At the r2SCAN+U level, MgNiSiO4 (space group Imma, orthorhombic) shows a net magnetic moment of 0.0 μB per atom.
At the r2SCAN+rVV10 level, NpIBrF (space group R3m, rhombohedral) shows a net magnetic moment of 1.0 μB per atom.
At the DFT (r2SCAN) level, Fe2Ir3 (space group R-3m, rhombohedral) shows a net magnetic moment of 1.3 μB per atom.
According to DFT (r2SCAN), Fe2MnSi (space group Fm-3m) has a net magnetic moment of 0.0 μB per atom. Experiment gives it a saturation moment per atom of 0.625 μB (isothermal magnetization at 100 K).
According to r2SCAN+U, NiRh2O6 (space group P-31m, trigonal) has a net magnetic moment of 0.2 μB per atom.
At the r2SCAN+U+rVV10 level, TiMoF8 (space group Cmmm, orthorhombic) shows a net magnetic moment of 0.0 μB per atom.
According to DFT (r2SCAN), ZrFe3 (space group P63/mmc) has a net magnetic moment of 1.6 μB per atom.
At the DFT (PBEsol) level, the (101) Fe2CoB2 surface (space group P4/mbm, tetragonal) (6.3 Å thick film) shows a net magnetic moment of 0.8 μB per atom.
According to DFT (r2SCAN), Rh4Co (space group I4/m, tetragonal) has a net magnetic moment of 0.7 μB per atom.
According to r2SCAN+U+rVV10, CsBaFe2Br8 (space group P1, triclinic) has a net magnetic moment of 0.0 μB per atom.
At the rMS-RPBEl level, NpRu2Si2 (space group I4/mmm, tetragonal) shows a net magnetic moment of 0.6 μB per atom.
At the DFT (r2SCAN) level, Cs4Na3CeF12 (space group Im-3m, cubic) shows a net magnetic moment of 0.1 μB per atom.
At the r2SCAN+U+rVV10 level, Cs3MoBr7 (space group Cm) shows a net magnetic moment of 0.2 μB per atom.
According to r2SCAN+U, Sr3LaBiCu2HgO10 (space group P1, triclinic) has a net magnetic moment of 0.0 μB per atom.
According to DFT (r2SCAN), CaCu2GaF8 (space group C2/m, monoclinic) has a net magnetic moment of 0.1 μB per atom.
According to PBEsol+SOC, Co3PtPdNi7 (space group Pmmm, orthorhombic) has a net magnetic moment of 0.8 μB per atom.